DFT results

ordered CuInSe₁.₅S₀.₅ in C2, (001)-oriented surface, Se termination above In, from the bulk band edges by r2SCAN meta-GGA -> surface electron affinity 4.99 eV
Mg3Ir2Cu in Cmmm by r2SCAN meta-GGA -> electrons per atom (filled shells, Ir 5d) 8.7, band centre from the Fermi level (filled shells, Ir 5d) -2.14 eV, electrons per atom (filled shells, Cu 3d) 9.8, band centre from the Fermi level (filled shells, Cu 3d) -3.03 eV
LaMnAlGe₂ in I-4m2 by r2SCAN meta-GGA -> energy of formation -0.61 eV per atom
CdSiN₂ in I-42d, 5 GPa by vdW-DF -> calculated smallest direct gap 2.345 eV
SrPdCu₂Si in Imm2 by r2SCAN meta-GGA -> electrons per atom (filled shells, Pd 4d) 9.5, band centre from the Fermi level (filled shells, Pd 4d) -3.41 eV, electrons per atom (filled shells, Cu 3d) 9.8, band centre from the Fermi level (filled shells, Cu 3d) -3.05 eV, electrons per atom (filled shells, Si 3p) 3.5, band centre from the Fermi level (filled shells, Si 3p) -3.04 eV
CaLaAgF6 in P3 by r2SCAN meta-GGA -> spontaneous polarisation 5.0 μC/cm², switching barrier upper bound 0.2 meV/atom, polar well depth upper bound 0.2 meV/atom, non-polar reference's energy above the crystal 0.2 meV/atom
YPd₃ on top of InGaAs₂(001) by r2SCAN meta-GGA -> interface energy 0.38 J/m²
Ca₃HfZr₂N₆ in C2/m by r2SCAN with HSE06 band edges -> p type limit above valence band 0.54 eV, n type limit below conduction band -1.11 eV
SrTeSe2 in Pm, holes by HSE06 + SOC -> Seebeck coefficient at 600 K (doping 1e+18 per cm³) 545 μV/K, Seebeck coefficient at 600 K (doping 1e+19 per cm³) 351 μV/K, Seebeck coefficient at 600 K (doping 1e+20 per cm³) 179 μV/K, Seebeck coefficient at 600 K (doping 1e+21 per cm³) 69 μV/K
Nb2CoIr9 in P4/mmm by r2SCAN meta-GGA -> mean Bader charge (Nb) 1.67 e, mean Bader charge (Co) 0.66 e, mean Bader charge (Ir) -0.45 e
non-crystalline ZnSnO₃ by r2SCAN+rVV10 (remark: a learned potential made the glass) -> harmonic heat capacity (100 K) 0.184 J/(g K), harmonic heat capacity (150 K) 0.269 J/(g K), harmonic heat capacity (200 K) 0.334 J/(g K), harmonic heat capacity (250 K) 0.382 J/(g K), harmonic heat capacity (300 K) 0.417 J/(g K), harmonic heat capacity (400 K) 0.461 J/(g K)
RbTl₂UCl₈ in P2/m by r2SCAN+rVV10 -> site moments (U) 1.10 μB
CuInTeS in I2₁2₁2₁, (101)-oriented surface, S termination above In, from the bulk band edges by r2SCAN+rVV10 -> surface ionization energy 5.28 eV
K₂CaInSb₂ in Ibam, Mössbauer hyperfine parameters of 121Sb by r2SCAN+rVV10 -> isomer shift against InSb (Sb) 0.43 mm/s, quadrupole coupling (Sb) -10.16 mm/s, field gradient Vzz (Sb) 23.2 ×10²¹ V/m², field gradient's asymmetry (Sb) 0.92
GdNi in Cmcm by DFT (PBEsol) -> energy of formation -0.39 eV per atom [lab value: formation enthalpy = -60.6 kJ/mol (powder, direct synthesis calorimetry)]
SrInSn₃ in Pnma by r2SCAN meta-GGA -> mean Bader basin volume (Sr) 22.3 Å³, mean Bader basin volume (In) 27.7 Å³, mean Bader basin volume (Sn) 33.9 Å³
NiPdAu₂ in P4/mmm by r2SCAN meta-GGA -> field gradient Vzz (Ni) -7.54 ×10²¹ V/m², field gradient's asymmetry (Ni) 0.07, quadrupole coupling size (Ni) 29.5 MHz, highest NQR line (Ni) 14.8 MHz, field gradient Vzz (Pd) -0.35 ×10²¹ V/m²
La₃Nb₈O₂₄ in C2/m by r2SCAN+rVV10 -> energy of formation -3.18 eV per atom
C₇H₈N₄S in P2₁ by r2SCAN+rVV10 -> mean electron mass 6.60 electron masses
KAgF₃ (potassium silver trifluoride) in Pnma, (100)-oriented surface, thickness t = 12.3 Å by DFT-LDA -> density of states within about 0.2 eV of the Fermi level 0.237 states/eV per atom
Ruddlesden-Popper SrSm₂Al₂O₇, conduction-band electrons by r2SCAN + SOC -> Seebeck coefficient at 300 K (doping 1e+18 per cm³) -427 μV/K, Seebeck coefficient at 300 K (doping 1e+19 per cm³) -234 μV/K, Seebeck coefficient at 300 K (doping 1e+20 per cm³) -81 μV/K, Seebeck coefficient at 300 K (doping 1e+21 per cm³) -19 μV/K
Na₂CrTi₂Se₆ in P-1 by r2SCAN meta-GGA -> hole mass (at 15° from the normal to the ac plane) 0.61 m_e, hole mass (at 7° from a) 2.4 m_e, hole mass (at 7° from the normal to the ab plane) 14 m_e
ordered Na₀.₅Li₀.₅NbTe₂ in P-3m1 by r2SCAN meta-GGA -> calculated band gap 0.59 eV
Sn₄PtS₅Se₅ in Cm, 2D form, 2-layer by r2SCAN+D3(BJ) -> mean distance to the nearest neighbour 2.550 Å, height between the outermost atoms 9.487 Å, mean spacing of the layers 6.092 Å